DFT results

Calculations on Ba₂AsF in Pmmn with the RPA on formation and cohesion (on PBEsol's orbitals) yield a cohesive energy by the RPA of 4.01 eV per atom.
With the RPA on formation and cohesion (on PBEsol's orbitals), we obtain for CuAu-ordered CuInS2 in P-4m2 a cohesive energy by the RPA of 3.34 eV per atom and a formation energy by the RPA of -0.61 eV per atom. In experiments on CuInS2 (I-42d), the formation enthalpy is -222 kJ/mol (from 902 to 1,110 K, by Knudsen-cell mass spectrometry).
With the RPA on formation and cohesion (on PBEsol's orbitals), we obtain for D019 trititanium aluminide a cohesive energy by the RPA of 4.36 eV per atom.